| Crystal | Symmetry | System | Theory | Volume [Å³/atom] | expt. |
|---|---|---|---|---|---|
| barberiite (NH₄BF₄) | - | - | r²SCAN | 8.8 | volume 9.38 Å³/atom (diffraction) |
| β-Sn | I4₁/amd, tetragonal | biaxial ε_∥ = +1.5%, (001) plane | SevenNet-0 (machine-learned potential) | 29.3 | unstrained Sn (I41/amd): volume 27.05 Å³/atom (diffraction) |
| trigonal Be1 Ge2 Ir2 | P3̄m1, trigonal | - | r²SCAN | 14.5 | - |
| tetragonal Ir1 Pb3 Sr1 | I4mm, tetragonal | - | r²SCAN | 28.6 | - |